Compound; Symmetry; Case; Functional; Result; experiment
orthorhombic CsYHgSe3; Cmcm; -; r2SCANh; calculated lowest direct bandgap 2.42 eV; band gap 2.54 eV (single crystal, (001) face, single-crystal optical absorption)
tetragonal ordered Ga0.75Al0.25P; P-4m2; (001) plane strained biaxially by +1.5%, remaining dimensions unchanged; DFT (r2SCAN); "E_strain 5.408 meV/atom; average in-plane stress (tensile positive) 2.902 GPa"; -
monoclinic Cu2HfTe3; C2/m; -; DFT (r2SCAN); valence-band separation Ev1 − Ev2 0.22 eV; -
tetragonal YMg4Au2; P4_2/mnm; -; DFT (r2SCAN); "CIELAB lightness L* 88; CIELAB a* (+ red, − green) 1; b* (CIELAB color) 9; C* (CIELAB color) 9"; -